{"compound": "Ta5N6", "space_group": "P63/mcm", "method": "DFT (PBEsol)", "density ρ [g cm⁻³]": 13.73, "energy above the convex hull of competing phases [meV per atom]": -18, "N(EF) [per eV per atom]": 0.36}
{"compound": "Ta3LaO9", "space_group": "No. 11", "method": "r2SCAN shifted to the HSE06 gap", "zero-frequency electronic refractive index": 2.12, "ε_inf": 4.49, "refractive index n (λ = 589 nm)": 2.17, "optical birefringence (λ → ∞)": 0.109, "birefringence at 589 nm": 0.125, "Abbe value": 29}
{"compound": "MoAl3Mg2S8", "space_group": "No. 166", "method": "DFT (r2SCAN)", "elastic stiffness constant C11 [GPa]": 145, "elastic stiffness constant C12 [GPa]": 57.2, "elastic stiffness constant C13 [GPa]": 53.0, "elastic stiffness constant C33 [GPa]": 166, "elastic stiffness constant C44 [GPa]": 32.5, "elastic stiffness constant C14 [GPa]": 15.6}
{"compound": "NbAu2(11-20) on top of BaHfN2(001)", "method": "r2SCAN+rVV10", "remark": "this method failed a lab check: work of separation", "W_sep [J/m2]": 1.65}
{"compound": "1:2 ordered perovskite barium magnesium niobate", "system": "substitutional Al impurity at the Mg site (AlMg), at the chemical potential limit most favorable to the defect", "method": "r2SCAN with HSE06 band edges", "remark": "further charges may be stable", "defect formation energy E^f for a mid-gap Fermi level [eV]": -1.53}
{"compound": "Pd3MgB", "space_group": "No. 127", "method": "DFT (r2SCAN)", "unscreened Drude plasma frequency ħω_p [eV]": 4.13, "lowest volume plasmon energy Ep [eV]": 14.63, "quasi-static Q_LSPR (−ε1/ε2) at 633 nm": 0.29, "solar absorptance of an opaque sample [%]": 43, "luminous transmittance of a 10 nm thick film [%]": 25, "spectral extent of optical hyperbolicity [eV]": 0.00}
{"compound": "IrRh2La6", "space_group": "No. 14", "method": "DFT (r2SCAN)", "principal component of the electric field gradient at the rhodium site [×10²¹ V/m²]": -11.4, "η of the EFG at Rh": 0.07}
{"compound": "Pd3HfSc", "space_group": "No. 12", "method": "DFT (r2SCAN)", "Sc-3d N(EF) per eV per Sc atom": 0.43, "Hf-5d N(EF) per eV per Hf atom": 0.75, "Pd-4d N(EF) per eV per Pd atom": 0.13}
{"compound": "BiSrO2Cl", "space_group": "No. 63", "method": "DFT (r2SCAN)", "elastic stiffness constant C44 [GPa]": 15.6, "elastic stiffness constant C55 [GPa]": 23.3, "elastic stiffness constant C66 [GPa]": 4.3}
{"compound": "ThCu2RbCl8", "space_group": "No. 2", "method": "r2SCAN+U+rVV10", "Curie-Weiss temperature θCW [K]": 259}
{"compound": "Ga5NPAs3 (010) surface", "space_group": "No. 8", "system": "7.6 Å slab", "method": "hybrid DFT (HSE06)", "theoretical E_gap [eV]": 2.1}
{"compound": "IrRh5Y6", "space_group": "No. 65", "method": "DFT (r2SCAN)", "average QTAIM atomic volume of Y [Å3]": 14.4, "average QTAIM atomic volume of Rh [Å3]": 25.0, "average QTAIM atomic volume of Ir [Å3]": 27.8}
{"compound": "Fe2ZrBC", "space_group": "No. 63", "method": "DFT (r2SCAN)", "average QTAIM atomic volume of Zr [Å3]": 11.9, "average QTAIM atomic volume of Fe [Å3]": 10.4, "average QTAIM atomic volume of B [Å3]": 10.6, "average QTAIM atomic volume of C [Å3]": 11.6}
{"compound": "CuMg4Sc5", "space_group": "No. 123", "method": "DFT (r2SCAN)", "Curie-Weiss temperature θCW [K]": 59}
{"compound": "C4H9NO3", "space_group": "No. 19", "experiment": "formation enthalpy -776.3 kJ/mol, or -0.4733 eV/atom", "method": "r2SCAN+rVV10", "enthalpy of formation [eV atom⁻¹]": -0.5}
{"compound": "Pt3NiLa2Sb4", "space_group": "No. 115", "method": "DFT (r2SCAN)", "reflectance at 450 nm [%]": 45, "reflectance at 550 nm [%]": 49, "reflectance at 633 nm [%]": 52, "reflectance at 650 nm [%]": 52}
{"compound": "iron", "space_group": "No. 229", "system": "nonmagnetic calculation", "experiment": "Fe (Im-3m): volume 11.76 Å³/atom (298 K, diffraction)", "method": "r2SCAN+rVV10", "atomic volume [Å^3/atom]": 10}
{"compound": "Zn2La2O5", "space_group": "No. 62", "system": "vacant O site (VO), Wyckoff 8d, x = 0.21, y = 0.52, z = 0.29", "method": "hybrid DFT (HSE06)", "remark": "further charges may be stable", "ε(2+/0) − Ev [eV]": 2.05, "Ec − ε(2+/0) [eV]": 1.34}
{"compound": "Ru2Ba3NaO9", "space_group": "No. 164", "system": "substitutional Cs impurity at the Ba site (CsBa) (site 1 of 2), 1 of 6 replaced", "method": "DFT (PBEsol)", "ΔE_sub [eV]": 4.2}
{"compound": "PdHf4N2", "space_group": "No. 63", "method": "DFT (r2SCAN)", "n(Hf 5d) per atom summed over filled states": 2.7, "DOS-weighted average of E − EF over occupied Hf 5d states [eV]": -2.84, "n(Pd 4d) per atom summed over filled states": 9.1, "DOS-weighted average of E − EF over occupied Pd 4d states [eV]": -4.21, "n(N 2p) per atom summed over filled states": 4.1, "DOS-weighted average of E − EF over occupied N 2p states [eV]": -5.28}
{"compound": "IrErSi (101) surface", "space_group": "No. 62", "system": "Er2Si termination above Ir", "method": "DFT (r2SCAN)", "mean in-plane tensile surface stress [N/m]": 1.2}
{"compound": "amorphous SiSe3", "method": "r2SCAN+rVV10", "remark": "a learned potential made the glass", "density ρ [g cm⁻³]": 3.53}
{"compound": "AlScMgTe4", "space_group": "No. 82", "system": "+0.5% [110] uniaxial strain", "method": "DFT (r2SCAN)", "remark": "doubtful", "hole effective mass mh* harmonically averaged over directions [m₀]": 0.985}
{"compound": "Ta2CTe2", "space_group": "No. 164", "method": "r2SCAN+rVV10", "reflectance at 450 nm [%]": 45, "reflectance at 550 nm [%]": 35, "reflectance at 633 nm [%]": 48, "reflectance at 650 nm [%]": 50}
{"compound": "Ga2Pd3Mg2", "space_group": "No. 12", "method": "DFT (r2SCAN)", "plasma energy ħω_p [eV]": 5.85, "rms Fermi velocity ⟨v_F²⟩^(1/2) [×10⁵ m/s]": 8.91, "ρ·λ [×10⁻¹⁶ Ω m²]": 13.1, "lowest free-carrier plasma energy [eV]": 5.62, "maximum Drude plasma frequency [eV]": 5.98, "best-axis ρλ [×10⁻¹⁶ Ω m²]": 12.8}
{"compound": "amorphous Si29.1Zr6O54.5N10.4", "method": "r2SCAN+rVV10", "remark": "a learned potential made the glass; this method failed its lab check; its conductivities tend to be low", "Allen-Feldman thermal conductivity at 100 K [W/(m·K)]": 0.399, "Allen-Feldman thermal conductivity at 150 K [W/(m·K)]": 0.560, "Allen-Feldman thermal conductivity at 200 K [W/(m·K)]": 0.673, "Allen-Feldman thermal conductivity at 250 K [W/(m·K)]": 0.755, "Allen-Feldman thermal conductivity at 400 K [W/(m·K)]": 0.906, "Allen-Feldman thermal conductivity at 500 K [W/(m·K)]": 0.961}
{"compound": "Na2PuSbSe4", "space_group": "P2/m", "method": "r2SCAN+rVV10", "average Na Bader charge [e]": 0.86, "average Pu Bader charge [e]": 1.72, "average Sb Bader charge [e]": 1.08, "average Se Bader charge [e]": -1.13}
{"compound": "AlCoMo4Ti2 (01-15) surface", "space_group": "No. 166", "method": "DFT (r2SCAN)", "electron work function [eV]": 4.3}
{"compound": "orthorhombic calcium titanate", "system": "substitutional H impurity at the O site (HO) (5-fold site), 1 of 24 replaced", "method": "DFT (r2SCAN)", "lattice parameter a [Å]": 5.453, "length of lattice vector b [Å]": 7.631, "unit-cell parameter c [Å]": 5.369, "mean distance between the dopant and its 2 nearest neighbours [Å]": 2.047, "relative change in mean atomic volume [%]": 0.283}
{"compound": "TiSn2", "space_group": "Fddd", "method": "DFT (r2SCAN)", "rigidity modulus [GPa]": 38, "elastic modulus (E) [GPa]": 96}
{"compound": "W2V2CN", "space_group": "No. 119", "method": "DFT (r2SCAN)", "resistivity ρ at 300 K [μΩ-cm]": 27}
{"compound": "InScS2", "space_group": "No. 160", "method": "DFT (PBEsol)", "remark": "without LO-TO splitting", "highest phonon wavenumber at q = 0 (without LO–TO splitting) [cm⁻¹]": 314}